monoclinic Na$_{2}$LiScO$_{2}$(N$_{3}$)$_{2}$ [#8] | r2SCANh | formation energy: -1.1 eV per atom
GdFeO3 [Pnma] | a study of an altermagnet's splitting in HSE06 (with r2SCAN+U's k-mesh correction) | mean altermagnetic splitting in HSE06: 0.011 eV
RbY2SbS5 [Fmmm] | r2SCAN+rVV10 | density: 3.72 g/cm³ | cohesive energy: 4.77 eV/atom
SiC: 4H-SiC with 1 B, 2 C and 1 O added, and 1 Si removed, in charge state −1, structure ed71ff | Our DFT code (PBEsol) | energy from the start: -1.86 eV
ThO(CO3) [Amm2] | r2SCAN+rVV10 | lowest optical vibration: 149 cm⁻¹ | highest vibration at Γ, with the longitudinal shift: 1606 cm⁻¹ | total width of the hyperbolic ranges: 602 cm⁻¹
cubic LuAc$_{2}$AlO$_{6}$ [#225] | r2SCAN meta-GGA | volume: 13 Å³ per atom
hexagonal YNi$_{3}$Be$_{2}$ [#191] | r2SCAN meta-GGA | phonon-limited resistivity at 300 K along the best direction: 6.65 μΩ cm | ratio of the highest to the lowest resistivity by direction: 2.88 | phonon-limited resistivity at 77 K by Ziman's formula in r2SCAN: 1.39 μΩ cm | rise of the phonon-limited resistivity with temperature at 300 K in r2SCAN: 0.41 % per K | Drude lifetime of the electrons at 300 K in r2SCAN: 17.2 fs | plasma energy in r2SCAN: 4.92 eV
rhombohedral Co$_{7}$Ga$_{6}$Ge$_{2}$ [#166] | r2SCAN meta-GGA | bulk modulus: 175 GPa
orthorhombic SrPd [#63] | DFT (PBEsol) | density of states within about 0.2 eV of the Fermi level: 0.268 states/eV per atom | mean Fermi velocity: 3.456 10⁵ m/s | shear modulus (Hill average): 20.69 GPa | Young's modulus (Hill average): 53.59 GPa | Poisson's ratio (Hill average): 0.295 | longitudinal speed of sound in a polycrystal: 3.405 km/s
orthorhombic YbVO$_{4}$ (ytterbium orthovanadate) [#63] | r2SCAN meta-GGA | volume: 14 Å³ per atom; vs expt.: YbVO4 (I41/amd): volume = 12.87 Å³/atom (diffraction)
K2Pd(CN)4 [P-1] | HSE06 hybrid DFT | static dielectric constant: 4
monoclinic Ge$_{2}$SiO$_{6}$ [#5] | DFT (PBE) | volume: 14 Å³ per atom
stishovite (silicon dioxide) [#136], at 4 GPa | r2SCAN meta-GGA | volume: 8 Å³ per atom; vs expt.: SiO2 (P42/mnm) at ambient pressure: volume = 7.77 Å³/atom (diffraction)
hexagonal TbRhIn [#189] | PBEsol, quasi-harmonic to first order | mean linear thermal expansion at 300 K by PBEsol: 10.2 10⁻⁶/K | mean linear thermal expansion from 300 to 1000 K by PBEsol: 10.5 10⁻⁶/K | mean Grüneisen parameter at 300 K by PBEsol: 1.66 | thermal pressure coefficient at 300 K by PBEsol: 3.31 MPa/K
ZrTe3 [P21/m] | r2SCAN+rVV10 | formation energy: -0.8 eV per atom
monoclinic Be$_{2}$MoI$_{2}$Cl$_{5}$ [#7] | r2SCAN+U | density: 3.00 g/cm³ | energy above competing phases: 36 meV/atom
tetragonal CaPt$_{2}$Ge$_{2}$ [#129] | r2SCAN meta-GGA | density: 10.20 g/cm³ | cohesive energy: 5.07 eV/atom | states at Fermi level: 0.42 per eV per atom
monoclinic ordered Sb$_{2}$Se$_{0.5}$Te$_{2.5}$ [#12], freestanding sheet, 1 monolayer | LAK | surface ionization energy: 4.8 eV
solid solution of 50 mol% CuGaSe$_{2}$ in CuGaS$_{2}$, Li-doped at a level of 10^19 cm⁻³, after growth at 600 °C with anion share 1 and Cu share 1 | VASP (PBEsol with hybrid band edges) | acceptor level: 0.0630 eV
orthorhombic TaNiBe$_{2}$B$_{2}$ [#65] | r2SCAN meta-GGA | magnetic moment: 0.0 μB per atom
triclinic Sr$_{2}$Fe$_{4}$Cr$_{2}$O$_{11}$ [#1] | r2SCAN+U | largest atomic moment: 3.68 μB | magnetisation: 0.00 T | lead of parallel spins over the best other order: -213 meV per magnetic atom
TiNbO3N [P-1] | r2SCAN meta-GGA | volume: 10 Å³ per atom
monoclinic PtO$_{2}$ (platinum(IV) oxide) [#12] | r2SCAN meta-GGA | magnetic moment: 0.0 μB per atom
trigonal ordered In$_{0.25}$Ga$_{0.75}$Se [#156], uniaxially strained by +2.4% along [11$\bar{2}$0], zero transverse strain | revPBE+D3(BJ) | energy relative to the unstrained cell: 4.628 meV/atom | uniaxial stress, positive in tension: 1.908 GPa
NaMn4AsS3 [Pmm2] | r2SCAN meta-GGA | density: 3.04 g/cm³ | energy above competing phases: 63 meV/atom | cohesive energy: 3.77 eV/atom
hexagonal Ni$_{3}$Pt$_{3}$GeSi$_{2}$ [#189] | r2SCAN meta-GGA | shear modulus: 62 GPa | Young's modulus: 170 GPa
σ-Ta$_{2}$Al [#136], uniaxial strain ∥ [110]: -0.5% | DFT (PBEsol) | mean transverse strain: 0.133 %
tetragonal AlB$_{2}$P$_{2}$As [#119] | r2SCAN+D4 | lowest optical phonon at the zone centre (negative if imaginary): 156.7 cm⁻¹
trigonal GeBiSb$_{3}$S$_{7}$ [#156], at 2 GPa | PBE0@PBE (remark: doubtful: the step to a band edge, which was taken from another method's bands, may not hold here) | calculated band gap: 1.1 eV
B2 RhGa | optB88-vdW (remark: without LO-TO splitting) | highest zone-center phonon: 171 cm⁻¹
cubic LiNi$_{2}$Sn [#225] | PET-OMat-S (machine-learned potential) | shear modulus (Hill average): 22.33 GPa | Young's modulus (Hill average): 62.77 GPa | elastic constant C11: 112.2 GPa | elastic constant C12: 110.2 GPa | elastic constant C44: 69.60 GPa | Poisson's ratio (Hill average): 0.406
CoVF8 [C2/c] | r2SCAN+U | volume: 15 Å³ per atom